Crystal  Space group  Case  Theory  Remark  Result  observed
tantalum ruthenium boride (TaRu3B)  Pm-3m  -  PBEsol with the coupling to phonons  -  Sommerfeld coefficient γ 3.68 mJ/(mol K²)  -
tetragonal WSi2  I4/mmm  (110) surface, 13.6 Å film  PBEsol  -  density of states within about 0.2 eV of the Fermi level 0.444 states/eV per atom  -
Eu-Ga compound EuGa3  Pm-3m  -  r2SCAN  -  volume 20.3 Å³/atom  -
thallium lanthanum copper oxide (TlLa2CuO6)  R-3  -  r2SCAN  -  density 7.95 g/cm³; cohesive energy 5.25 eV/atom  -
AlGeSe  R-3m  -  vdW-DF-cx  -  energy of formation -0.48 eV/atom  -
strontium palladium carbide (SrPdC3)  P6/mmm  -  isotropic Eliashberg theory in PBEsol  -  superconducting temperature by isotropic Eliashberg theory 0.2 K  -
rock-salt SrTe  -  uniaxially strained by -1% along [001]  GLLB-SC  -  computed band gap 3.27 eV  unstrained SrTe (Fm-3m): smallest direct gap 3.6 eV (optical spectroscopy)
ordered Cd0.5Zn0.5S  P-4m2  -  PBEsol+D3(BJ)+SOC  -  hole mass (harmonic mean over directions) 0.345 m_e  -
InAuCuSb  P3m1  -  PW91  -  energy of formation -0.12 eV/atom  -
potassium nickel chloride (K2NiCl6)  P4/mmm  -  r2SCAN+rVV10  -  net moment 0.00 μB/atom  -
zirconium tin sulfide (ZrSnS4)  I-4  -  PBE  doubtful: it relaxed to a cell whose proportions differ from the given one's by over 8%  volume 32.0 Å³/atom  -
LiGdCuI5  P-1  -  r2SCAN  -  density 4.80 g/cm³; energy above competing phases 31 meV/atom; cohesive energy 3.15 eV/atom  -
Al3AsSeS2  Pm  gap: HSE06, wavelength: 589, thickness: 500  r2SCAN with independent particles and HSE06's gap, where absorption reaches 1 per μm  1.41 eV above the gap  photon energy at which absorption reaches 1 per μm 3.41 eV  -
rubidium cadmium bromide (RbCdBr3)  Pm-3m  start: HSE06  derived from G₀W₀@HSE06  -  widening of HSE06's gap by G0W0 1.22 eV  -
TaPb2CGe2  P3m1  at a pressure of 1 GPa  PBE  -  volume 22.5 Å³/atom  -
ScZr2Si6  Cmcm  -  r2SCAN  -  energy of formation -0.62 eV/atom  -